DFT results

HSE06 gives V2TiO5 [Cmcm] a largest spin moment on one atom of 1.631 μB.

r2SCAN+rVV10 predicts that Tl5LaSe4 [C2/m] has an energy above hull of 18 meV/atom, a cohesive energy of 3.57 eV/atom, a density of 7.78 g/cm³ and a formation energy with spin-orbit coupling of -0.840 eV/atom.

r2SCAN+U gives RbPuVF6 [Imma] a quadrupole coupling size (V) of 4.74 MHz and a highest NQR line (V) of 1.01 MHz.

PBEsol predicts that the (010) surface of CrCo5 [Cm] (3.7 Å film) (remark: doubtful) has a mean distance to the nearest neighbour of 2.296 Å, a distance between the film's outermost nuclei of 2.365 Å and a shortest distance between two atoms of 1.978 Å.

r2SCAN with spin–orbit coupling predicts that p-type carriers in ordered ZnTe0.5Se0.5 [R3m] (remark: The undoped crystal's own electrons and holes change the coefficient by 10 μV/K or more up to 10¹⁸ per cm³ at 900 K, and the second set's often at heavier doping and lower temperature too. Those values hang on the gap, and on giving electrons and holes the same relaxation time. r2SCAN usually makes a gap too narrow. HSE06 gives these bands a gap of 1.26 eV) has a Seebeck coefficient at 300 K (doping 1e+18 per cm³) of 374 μV/K, a Seebeck coefficient at 300 K (doping 1e+19 per cm³) of 190 μV/K, a Seebeck coefficient at 300 K (doping 1e+20 per cm³) of 71 μV/K and a Seebeck coefficient at 300 K (doping 1e+21 per cm³) of 25 μV/K.

r2SCAN predicts that Hf4AlGe [P4/mcc] has a unscreened plasma energy of free electrons of 3.43 eV, a least unscreened plasma energy over polarisations of 2.90 eV, a lowest plasmon of 16.90 eV, a sunlight absorbed by an opaque piece of 47 %, a daylight through a 10 nm film of 28 % and a width of hyperbolic range of 0.00 eV.

r2SCAN with HSE06 band edges gives the IrSi3/a-Al2O3 interface (remark: a learned potential made the glass; doubtful) a hole barrier of 4.24 eV.

HSE06 predicts that LaFe2SiN [Cmcm] has a computed band gap of 0.00 eV.

When SrGeO3 (C2/c) is measured, the band gap is 5.2 eV (optical transmission). r2SCANh predicts that pseudowollastonite-type strontium germanate has a computed band gap of 5.07 eV.

r2SCAN gives Ni9ZnSb2 [I4/mmm] (I4/mmm order with 56% unlike pairs) a density of states within about 0.4 eV of the Fermi level of 0.775 states/eV per atom and an energy relative to the P4/mmm order of 0.280 meV/atom.

r2SCAN predicts that CaIrGe [P2_1/c] has a resistivity times mean free path along worst axis of 52.7 ×10⁻¹⁶ Ω m².

r2SCAN gives La4RuCd [F-43m] (remark: metallic, and in good metals electrons carry most of the heat) a bulk over shear modulus of 3.24, a longitudinal sound speed of 3.13 km/s, a transverse sound speed of 1.46 km/s, a mean sound speed of 1.65 km/s, a Debye temperature of 158 K and a minimum lattice thermal conductivity of 0.35 W/(m K).

HSE06 with spin–orbit coupling predicts that the In0.5625Al0.4375As0.5625P0.4375/In0.875Al0.125P interface on InP(001) has an electron barrier from the first layer into the second of -0.158 eV, a hole barrier from the first layer into the second of 0.117 eV, a computed first layer's gap of 1.614 eV and a computed second layer's gap of 1.573 eV.

r2SCAN gives Ru2SbTe3 [Pm] a mean Bader basin volume (Ru) of 18.1 Å³, a mean Bader basin volume (Sb) of 23.9 Å³ and a mean Bader basin volume (Te) of 25.8 Å³.

r2SCAN+rVV10 gives CsSrAsS4 [P21/m] a distance to the next valence band of 0.03 eV.

PET-OMAD-S (machine-learned potential) predicts that YPdAs [Pnma] has a bulk modulus of 110 GPa.